Mg2Rh (Pnma) was studied in r2SCAN, where its E<sub>form</sub> equals -0.40 eV per atom. Within r2SCAN+SOC, In3As2 (P-3m1) is found to have an E<sub>form</sub> of -0.08 eV per atom. Within PBEsol, tetragonal Sc<sub>4</sub>ZnZr (P4/mmm) is found to have an E<sub>form</sub> of -0.11 eV per atom. orthorhombic FeRbS<sub>3</sub>U (Cmcm) was studied in r2SCAN, where its E<sub>form</sub> equals -1.46 eV per atom. Within HSE06, trigonal In<sub>6</sub>SnSr<sub>2</sub> (P-3m1) is found to have an E<sub>form</sub> of -0.34 eV per atom. monoclinic K<sub>2</sub>PbTe<sub>4</sub>Zr (P2/m) was studied in r2SCAN+rVV10, where its E<sub>form</sub> equals -1.03 eV per atom. Within rMS-RPBEl, Ti5Zn2Ga5 (C2/m) (remark: doubtful: it includes the strain energy of another functional's geometry) is found to have an E<sub>form</sub> of -0.41 eV per atom. Within PBEsol, rhombohedral AsGa<sub>3</sub>InP<sub>3</sub> (R3m) is found to have an E<sub>form</sub> of -0.31 eV per atom. MnZr3O (Cmcm) was studied in r2SCAN+rVV10, where its E<sub>form</sub> equals -1.21 eV per atom. Within r2SCAN+rVV10, K2Pd3S4 (Fddd) is found to have an E<sub>form</sub> of -0.83 eV per atom. orthorhombic PtRuW<sub>2</sub> (Amm2) was studied in PBEsol, where its E<sub>form</sub> equals -0.05 eV per atom. Within r2SCAN, Sr4GeSe2 (I-42d) is found to have an E<sub>form</sub> of -1.55 eV per atom. Within r2SCAN, orthorhombic B<sub>4</sub>DyW (Pbam) is found to have an E<sub>form</sub> of -0.65 eV per atom. wurtzite BeS (P63mc) was studied in HSE06, where its E<sub>form</sub> equals -1.19 eV per atom. As measured, BeS (F-43m) has a formation enthalpy of -55.8 kcal/mol (298 K). hexagonal Sn<sub>3</sub>Sr<sub>2</sub>Zn<sub>6</sub> (P-62m) was studied in r2SCAN, where its E<sub>form</sub> equals -0.32 eV per atom. CsCl-type InPd was studied in vdW-DF3-opt2, where its E<sub>form</sub> equals -0.49 eV per atom. Measurements on InPd (Pm-3m) find a formation enthalpy of -122.8 kJ/mol, or -0.6364 eV/atom (powder, 320 K, liquid-tin solution calorimetry). Within HSE06, monoclinic Nb<sub>2</sub>S (C2/m) (remark: doubtful: it includes the strain energy of another functional's geometry) is found to have an E<sub>form</sub> of -0.81 eV per atom. monoclinic NaSi (C2/c) was studied in r2SCAN, where its E<sub>form</sub> equals -0.07 eV per atom. Within RPBE, orthorhombic BaS<sub>5</sub>Sn<sub>2</sub> (Pccn) is found to have an E<sub>form</sub> of -0.79 eV per atom. hexagonal B<sub>3</sub>Ni<sub>7</sub> (P6<sub>3</sub>mc) was studied in r2SCAN+rVV10, where its E<sub>form</sub> equals -0.26 eV per atom. Within PBEsol, PdPt3Te4 (C2/m) is found to have an E<sub>form</sub> of -0.25 eV per atom. Within r2SCAN+SOC, Ge11C (P3m1) is found to have an E<sub>form</sub> of 0.25 eV per atom. Within PBEsol, In4Al3P4Sb3 (R3m) is found to have an E<sub>form</sub> of -0.17 eV per atom. hexagonal AlMn<sub>6</sub>Sn<sub>5</sub>Zr (P-6m2) was studied in r2SCAN, where its E<sub>form</sub> equals -0.17 eV per atom.